Calculated properties

rock-salt magnesium sulfide; PBEsol; atomic volume 17.4 Å³ per atom; vs expt.: volume = 17.61 Å³/atom (diffraction)
Al3Ag, slab cut parallel to the (111) plane, about 9 Å thick, with tin in place of the outermost silver; PBE (remark: doubtful); average DOS within approximately ±0.2 eV of the Fermi level 0.543 states/eV per atom
K2NaBP2 in P4/mbm; r2SCAN+rVV10; net magnetization 0.00 μB per atom
BaAgSb in P63/mmc, at the lattice parameters of BaAgBi; B3PW91; computed Eg^dir 1.109 eV
ScPb2NbO6 in Pmm2, biaxially strained by -1% in the (010) plane; MACE-MPA-0 (machine-learned potential); atomic volume 14.3 Å³ per atom
Li2Mg3F8 in R-3m, at the lattice parameters of Li2Mn3F8; LDA; computed Eg^dir 6.183 eV
Ga5AlN6 in R3; PBEsol; frequency of the lowest Γ-point optical mode (negative values denote imaginary frequencies) 144.3 cm^-1
MgGeAs2 in I-42d; r2SCANh; atomic volume 24.5 Å³ per atom